Computed values

[r2SCAN] AlYb2Si2 [P4/mbm, tetragonal]: shear modulus = 63.8 GPa, Young's modulus E = 150 GPa, Poisson's ratio = 0.17, ρ_calc = 7.15 g/cm³, B = 76.0 GPa, universal anisotropy index A^U = 0.34
[r2SCAN] GaAuCuPd [Pmmm, orthorhombic]: shear modulus = 29.5 GPa, Young's modulus E = 83.3 GPa, Poisson's ratio = 0.41, ρ_calc = 12.5 g/cm³, B = 157 GPa, universal anisotropy index A^U = 3.1
[r2SCAN+rVV10] ordered Mg0.5Zn0.5BeSe2 [Pc, monoclinic]: shear modulus = 34 GPa, Young's modulus E = 87 GPa
[r2SCAN] TaNb [Cmmm]: shear modulus = 48 GPa, Young's modulus E = 132 GPa
[r2SCAN] Sn4Mg4Sr3 [Immm, orthorhombic]: shear modulus = 32.7 GPa, Young's modulus E = 77.9 GPa, Poisson's ratio = 0.19, ρ_calc = 4.44 g/cm³, B = 41.7 GPa, universal anisotropy index A^U = 0.35
[r2SCAN] tetragonal KHF2: shear modulus = 16.0 GPa, Young's modulus E = 41.0 GPa, Poisson's ratio = 0.28, ρ_calc = 2.45 g/cm³, B = 31.5 GPa, universal anisotropy index A^U = 0.35 [lab value: density 2.37 g/cm³, bulk modulus 25.1 GPa (powder)]
[r2SCAN] Mn2LaB2 [I4/mmm, tetragonal]: shear modulus = 61.0 GPa, Young's modulus E = 156 GPa, Poisson's ratio = 0.28, ρ_calc = 6.17 g/cm³, B = 114 GPa, universal anisotropy index A^U = 0.37
[r2SCAN] In5Pd2Mg4 [P2/m, monoclinic]: shear modulus = 24.5 GPa, Young's modulus E = 64.4 GPa, Poisson's ratio = 0.31, ρ_calc = 6.37 g/cm³, B = 57.5 GPa, universal anisotropy index A^U = 0.51
[r2SCAN] Ti4BN2 [Cmcm, orthorhombic]: shear modulus = 147 GPa, Young's modulus E = 365 GPa
[r2SCAN+U] PdCoCuO4 [Imma, orthorhombic]: shear modulus = 69.3 GPa, Young's modulus E = 186 GPa, Poisson's ratio = 0.34, ρ_calc = 6.79 g/cm³, B = 193 GPa, universal anisotropy index A^U = 0.15
[r2SCAN+rVV10] tetragonal SnBaF4: shear modulus = 20.9 GPa, Young's modulus E = 52.5 GPa, Poisson's ratio = 0.26, ρ_calc = 5.49 g/cm³, B = 32.8 GPa, universal anisotropy index A^U = 2.0 [lab value: density 5.15 g/cm³ (tetragonal, X-ray density)]
[r2SCAN] Y6CS5 [C2/m, monoclinic]: shear modulus = 63.5 GPa, Young's modulus E = 157 GPa, Poisson's ratio = 0.23, ρ_calc = 4.76 g/cm³, B = 97.8 GPa, universal anisotropy index A^U = 0.67
[r2SCAN] Mn5FeAs4 [P-4m2]: shear modulus = 27 GPa, Young's modulus E = 69 GPa
[r2SCAN] Ni4V5P4 [I4/m, tetragonal]: shear modulus = 116 GPa, Young's modulus E = 297 GPa, Poisson's ratio = 0.28, ρ_calc = 6.74 g/cm³, B = 227 GPa, universal anisotropy index A^U = 0.05
[r2SCAN+rVV10] Ag5CuPt3 [Cmcm, orthorhombic]: shear modulus = 42 GPa, Young's modulus E = 116 GPa
[r2SCAN] ZnCa4O5 [I4, tetragonal]: shear modulus = 69 GPa, Young's modulus E = 174 GPa